{"compound": "Ta3S2", "space_group": "Aem2", "system": "hole carriers", "method": "r2SCAN with spin–orbit coupling", "remark": "The undoped crystal's own electrons and holes change the coefficient by 10 μV/K or more up to 10²⁰ per cm³ at 300 K, up to 10²⁰ at 600 K and up to 10²¹ at 900 K, and the second set's often at heavier doping and lower temperature too. Those values hang on the overlap, and on giving electrons and holes the same relaxation time. r2SCAN can close a real gap. HSE06 gives these bands no gap", "absolute Seebeck coefficient S(T = 600 K) at doping level N = 1e+18 cm⁻³ [uV/K]": 8, "absolute Seebeck coefficient S(T = 600 K) at doping level N = 1e+19 cm⁻³ [uV/K]": 10, "absolute Seebeck coefficient S(T = 600 K) at doping level N = 1e+20 cm⁻³ [uV/K]": 36, "absolute Seebeck coefficient S(T = 600 K) at doping level N = 1e+21 cm⁻³ [uV/K]": 62}
{"compound": "AuSb", "space_group": "I4/mmm", "method": "PBEsol", "basal-plane ρ_e-ph at 300 K [μΩ cm]": 11.48, "e-ph resistivity at 300 K (I ∥ c) [μΩ cm]": 10.71, "EPC constant λ": 0.829, "electronic mean free path ℓ at 300 K [nm]": 6.879}
{"compound": "P63/mmc Hf(0001)/P63/mmc Na3Sb(0001)", "method": "r2SCAN+rVV10", "remark": "this method failed a lab check: work of separation", "ideal work of separation (W_sep) [J m⁻²]": 1.07}
{"compound": "CaRuGa2", "space_group": "Cmcm", "method": "r2SCAN", "V/N [Å³/atom]": 19.1}
{"compound": "Si(S0.111Se0.889)2", "space_group": "Ibam", "system": "randomly mixed alloy", "method": "r2SCAN+rVV10", "mixing energy [meV/atom]": 1.7, "regular-solution coefficient of the mixing energy [eV per shared site]": 0.026, "density [g/cm3]": 3.51, "excess volume relative to Vegard's law [%]": 0.3}
{"compound": "ilmenite NiTiO3", "space_group": "R-3", "method": "PBE+U", "ε_s": 20.9, "expt.": "static permittivity 18 (ceramic)"}
{"compound": "Y0.8B0.2O1.5 gate dielectric on GaN", "method": "r2SCAN with hybrid band edges", "remark": "a learned potential made the glass; this method failed a lab check: barrier for electrons", "barrier height for electrons going from GaN to Y0.8B0.2O1.5 [eV]": 1.708}
{"compound": "Ti2ZnSi", "space_group": "P4/mmm", "method": "PBEsol", "lowest Γ-point phonon frequency excluding acoustic modes (imaginary reported as negative) [1/cm]": 137.6, "basal-plane ρ_e-ph at 300 K [μΩ cm]": 13.10, "e-ph resistivity at 300 K (I ∥ c) [μΩ cm]": 51.69, "EPC constant λ": 0.328, "electronic mean free path ℓ at 300 K [nm]": 6.122}
{"compound": "ZrAl2", "space_group": "P6/mmm", "system": "-4.5% uniaxial strain along [1-100]", "method": "AM05", "lowest Γ-point phonon frequency excluding acoustic modes (imaginary reported as negative) [1/cm]": 137.8}
{"compound": "Hf2Co3Ru", "space_group": "R-3m", "method": "r2SCAN", "ω_p [eV]": 3.76, "rms Fermi velocity ⟨v_F²⟩^(1/2) [×10⁵ m/s]": 3.03, "interconnect figure of merit ρλ [×10⁻¹⁶ Ω m²]": 12.0, "ħω_p,min [eV]": 3.66, "maximum plasma frequency [eV]": 3.95, "ρλ along the most favorable axis [×10⁻¹⁶ Ω m²]": 10.5}
{"compound": "KLiBeTe2", "space_group": "P3m1", "method": "LDA+U", "V/N [Å³/atom]": 25.1}
{"compound": "ZrIr", "space_group": "Cmcm", "method": "r2SCAN", "density [g/cm3]": 12.87, "formation energy with respect to competing phases [meV/atom]": -135, "D(E_F) [per eV per atom]": 0.33}
{"compound": "gamma-MoC", "system": "Zn dopant on a Mo site (Zn_Mo), 1 in 18", "method": "r2SCAN", "lattice parameter a [angstrom]": 2.920, "lattice parameter c [angstrom]": 2.807, "⟨d_NN⟩ (dopant site, 6-fold coordination) [angstrom]": 2.300, "volumetric strain based on volume per atom [%]": 0.199}
{"compound": "Ca3Ni", "space_group": "Cmcm", "method": "r2SCAN+rVV10", "Ca 3d projected DOS at the Fermi level (states/eV per Ca atom)": 0.36, "Ni 3d projected DOS at the Fermi level (states/eV per Ni atom)": 0.22}
{"compound": "TlCuSbBr6", "space_group": "C2", "method": "r2SCAN+rVV10", "Cu-site μ_spin magnitude (incl. SOC) [μB]": 0.48}
{"compound": "amorphous Al58Si25Ti11La6 oxide", "method": "r2SCAN+rVV10", "remark": "a learned potential made the glass", "constant-volume specific heat (harmonic approximation, 500 K) [J g⁻¹ K⁻¹]": 0.879, "constant-volume specific heat (harmonic approximation, 600 K) [J g⁻¹ K⁻¹]": 0.926}
{"compound": "C5H8N4O2", "space_group": "Pca21", "method": "r2SCAN+rVV10", "mean atoms-in-molecules (AIM) basin volume for C [Å³]": 7.3, "mean atoms-in-molecules (AIM) basin volume for H [Å³]": 5.8, "mean atoms-in-molecules (AIM) basin volume for O [Å³]": 15.6, "mean atoms-in-molecules (AIM) basin volume for N [Å³]": 13.1}
{"compound": "Ca2Au3Ge2", "space_group": "C2/m", "method": "r2SCAN", "shortest Au–Ge distance [angstrom]": 2.69, "shortest Ca–Ge distance [angstrom]": 3.05}
{"compound": "Ti2SnTaO8", "space_group": "Cmmm", "method": "r2SCAN+U", "E above hull [meV/atom]": 66, "density [g/cm3]": 6.41, "formation energy per atom including spin-orbit coupling [eV atom⁻¹]": -2.894}
{"compound": "Cu2ICl3", "space_group": "Pm", "method": "HSE06", "size of the largest magnetic moment inside any copper atomic sphere [μB]": 0.65, "size of the largest magnetic moment inside any iodine atomic sphere [μB]": 0.18, "size of the largest magnetic moment inside any chlorine atomic sphere [μB]": 0.14}
{"compound": "MgO", "space_group": "Pa-3", "method": "r2SCAN", "V/N [Å³/atom]": 11.1, "expt.": "MgO (Fm-3m): volume 9.34 Å³/atom (diffraction)"}
{"compound": "(10-13)-oriented La2Fe2I surface", "space_group": "P63/mmc", "system": "LaFe termination above LaFe and I", "method": "r2SCAN+rVV10", "outward relaxation of surface La atoms relative to the slab center [angstrom]": -0.09, "outward relaxation of surface Fe atoms relative to the slab center [angstrom]": 0.07}
{"compound": "P4/nmm SnO(001)/C2/c PrNbO4(010)", "method": "r2SCAN+rVV10", "ideal work of separation (W_sep) [J m⁻²]": 0.63, "minimum atom–atom distance between film and substrate [angstrom]": 3.19, "interfacial dipole [eV]": -0.22}
{"compound": "Ca3Ag2Zn", "space_group": "Cmmm", "system": "neutral Ag vacancy, 24-atom cell, from the pure elements", "method": "SG4", "remark": "doubtful: it includes the strain energy of another functional's geometry", "formation energy [eV]": 0.68}